Calculated properties

V₃OF₅ (C2/m) by HSE06 -> sizes of the largest moments within atomic spheres (V) 2.24 μB, sizes of the largest moments within atomic spheres (O) 0.16 μB
Ti₄SnTe₈ (F-43m) by HSE06 -> sizes of the largest moments within atomic spheres (Ti) 0.92 μB
Mn₃Fe₂V(PO₄)₆ (P1) by HSE06 -> sizes of the largest moments within atomic spheres (Fe) 3.48 μB, sizes of the largest moments within atomic spheres (Mn) 3.31 μB, sizes of the largest moments within atomic spheres (V) 0.80 μB
dicopper chloride trihydroxide (Pnma) by HSE06 -> sizes of the largest moments within atomic spheres (Cu) 0.78 μB
LiNiGeO₄ (Imma) by HSE06 -> sizes of the largest moments within atomic spheres (Ni) 0.88 μB
Cu2Mg2(PO4)2(OH)2·5H2O (C2/c) by HSE06 -> sizes of the largest moments within atomic spheres (Cu) 0.76 μB
Rb4CuCd3F12 (I4/mmm) by HSE06 -> sizes of the largest moments within atomic spheres (Cu) 0.84 μB
K2MnVF6 (Fm-3m) by HSE06 -> sizes of the largest moments within atomic spheres (Mn) 4.25 μB, sizes of the largest moments within atomic spheres (V) 2.25 μB
perovskite dysprosium orthochromite by HSE06 (remark: 4f moments left out) -> sizes of the largest moments within atomic spheres (Cr) 2.41 μB; vs observed: ordered moment = 2.76 μB (for Cr, 1.5 K)
bismuth iron oxide (C2/m) by HSE06 -> sizes of the largest moments within atomic spheres (Fe) 4.00 μB; vs observed: BiFeO3 (rhombohedrally distorted perovskite, R3c): ordered moment = 4.11 μB (single crystal, for Fe)
Ag₃IrCl₂F₆ (C2/m) by HSE06 -> sizes of the largest moments within atomic spheres (Ir) 0.81 μB, sizes of the largest moments within atomic spheres (F) 0.12 μB
KU(BO₃)₂ (R-3) by HSE06 -> sizes of the largest moments within atomic spheres (U) 0.89 μB
K₂NiRh₂O₆ (C2/m) by HSE06 -> sizes of the largest moments within atomic spheres (Ni) 1.61 μB, sizes of the largest moments within atomic spheres (Rh) 0.55 μB
K₂(O₂)Cl₂ (P-3m1) by HSE06 -> sizes of the largest moments within atomic spheres (O) 0.57 μB
Fe2IrCl8 (Cm) by HSE06 -> sizes of the largest moments within atomic spheres (Fe) 3.89 μB, sizes of the largest moments within atomic spheres (Cl) 0.21 μB
CsPbPdCl₆ (C2) by HSE06 -> sizes of the largest moments within atomic spheres (Pd) 0.55 μB, sizes of the largest moments within atomic spheres (Cl) 0.15 μB